DFT results

When hcp Lu ((0001) plane strained biaxially by +3%) is calculated with DFT (PBEsol), the cell parameter a is 3.549 Å, the unit cell dimension c is 5.281 Å, the crystallographic density D<sub>x</sub> is 10.09 g/cm3, the average nearest-neighbor distance is 3.342 Å, the d<sub>min</sub>(Lu–first shell) is 3.342 Å and the maximum distance from Lu to its first-shell neighbors is 3.549 Å. When unstrained Lu (hcp, P63/mmc) is measured, a = 3.5, c = 5.5 Å. When unstrained Lu (α, hcp, P63/mmc) is measured, the density is 9.84 g/cm³ (293 K).

We ran GW (G0W0 from r2SCAN) on Cd1 Ga1 In1 Te4 (I-4) and found that its calculated E<sub>g</sub> is 2.10 eV.

When Hg2 Pb5 Pd4 Se5 (P4/mmm) is calculated with DFT (r2SCAN), the formation energy is -0.39 eV/atom.

When triclinic IrTe<sub>2</sub> (spin-restricted) is calculated with r2SCAN+rVV10, the V/N is 24.4 Å³ per atom. When IrTe2 (C2) is measured, the volume is 23.77 Å³/atom (100 K, diffraction).

We ran hybrid DFT (HSE06) on BiBr2Cl (C2/m) and found that its calculated E<sub>g</sub> is 3.60 eV.

When Ta (Im-3m) (-0.75% biaxial strain in the (001) plane) is calculated with DFT (r2SCAN), the bulk resistivity × MFP, basal plane is 4.252 10⁻¹⁶ Ω m², the bulk resistivity × MFP, c direction is 4.416 10⁻¹⁶ Ω m², the E<sub>strain</sub> is 1.471 meV atom⁻¹ and the half-trace of the in-plane stress tensor (compression negative) is -1.823 GPa.

We ran PET-OMAD-S (machine-learned potential) on Nb3 Ta1 (Fm-3m) and found that its V/N is 17.6 Å³ per atom.

We ran DFT (r2SCAN) on Na1 O5 Ta1 Ti1 (P2<sub>1</sub>/m) and found that its crystallographic density D<sub>x</sub> is 5.01 g/cm3, its decomposition energy (negative if stable) is 64 meV atom⁻¹ and its cohesive energy E<sub>c</sub> is 6.48 eV/atom.

We ran DFT (r2SCAN) on orthorhombic BeSiN2 (Pna21) and found that its formation energy is -1.40 eV/atom.

We ran PBE+D3(BJ) on Pt1 S3 Se1 Sn1 (P3m1) (using the TaSnS<sub>3</sub>Se cell parameters) and found that its calculated minimum direct energy gap is 1.273 eV.

We ran PBEsol on HSE06 bands + SOC on As1 B3 N2 (I-4m2) ((001) plane strained biaxially by +0.8%) and found that its spherically averaged electron mobility μ<sub>n</sub> (300 K) is 514.6 cm2/V·s, its mean electron mobility in the plane of strain at 300 K is 714.6 cm2/V·s, its electron drift mobility at 300 K, perpendicular to the strain plane is 114.4 cm2/V·s, its hole mobility at 300 K averaged over x, y and z is 82.95 cm2/V·s, its mean in-plane hole mobility at 300 K (plane of strain) is 118.3 cm2/V·s and its out-of-plane hole mobility at 300 K (normal to the strain plane) is 12.17 cm2/V·s.

We ran DFT (PBEsol) on Te1 Zn1 (F-43m) (at p = 2 GPa) and found that its ν<sub>H</sub> is 0.323, its longitudinal sound velocity v<sub>l</sub> (polycrystalline) is 3.955 km/s, its transverse wave speed c<sub>T</sub> in a polycrystalline solid is 2.021 km/s and its Debye temperature from elastic constants is 224.9 K. When Te1 Zn1 (F-43m) at ambient pressure is measured, the Poisson's ratio is 0.3 and the longitudinal speed of sound is 3.8 km/s (298 K). When Te1 Zn1 (cubic, F-43m) at ambient pressure is measured, the Debye temperature is 225 K (single crystal).

When Ga1 N3 Sc1 Y1 (P3m1) is calculated with hybrid DFT (HSE06), the calculated minimum direct energy gap is 2.956 eV.

When Bi1 Ga1 O3 (Cm) is calculated with r2SCAN, at 0 K, by one route, the spontaneous polarization is 153.0 μC/cm2.

We ran PBE+D3(BJ) on S1 Se5 (C2) and found that its formation energy is 0.00 eV/atom.

We ran PET-OMAD-S (machine-learned potential) on Mo1 Na2 O4 (Fd-3m) and found that its lowest zone-centre optic mode frequency (negative when imaginary) is 110.6 1/cm, its average κ<sub>L</sub> at 300 K is 2.352 W m-1 K-1 and its Tr(κ<sub>L</sub>)/3 at 300 K with zero isotopic mass variance is 2.407 W m-1 K-1.

When Cs1 O3 Pa1 (Pm-3m) is calculated with PBEsol, quasi-harmonic to first order, the direction-averaged linear CTE at 300 K from PBEsol is 7.1 10⁻⁶/K, the mean linear CTE (300–1000 K, PBEsol) is 7.8 10⁻⁶/K and the thermodynamic Gruneisen parameter γ<sub>th</sub> from PBEsol at T = 300 K is 1.38.

When Mg4 Se3 Te1 (I-42m) is calculated with hybrid DFT (HSE06), the calculated E<sub>g</sub> is 3.31 eV.

When NaAgCl2 (P4/mmm) is calculated with DFT (PBEsol), the crystallographic density D<sub>x</sub> is 4.032 g/cm3, the average nearest-neighbor distance is 2.744 Å, the avg. distance from Ag to its 6 NNs is 2.749 Å and the avg. distance from Na to its 6 NNs is 2.749 Å.

When As2 Lu4 Te3 (Immm) is calculated with hybrid DFT (HSE06), the calculated direct band gap is 0.77 eV.

We ran DFT-LDA on antiperovskite Ni3CdC (Pm-3m) and found that its density of states within about 0.2 eV of the Fermi energy is 0.806 states/eV per atom.

When Au1 Ba1 Tl3 (I4mm) is calculated with DFT (r2SCAN), the crystallographic density D<sub>x</sub> is 10.37 g/cm3, the decomposition energy (negative if stable) is 4 meV atom⁻¹, the cohesive energy E<sub>c</sub> is 2.75 eV/atom and the DOS(E<sub>F</sub>) is 0.52 per eV per atom.

We ran DFT (PBE) on body-centered cubic Nb and found that its V/N is 18.1 Å³ per atom. In the lab, it shows a volume of 18.56 Å³/atom (diffraction).

When F6 K1 Sb1 (P-31c) is calculated with DFT (r2SCAN), the formation energy is -2.76 eV/atom.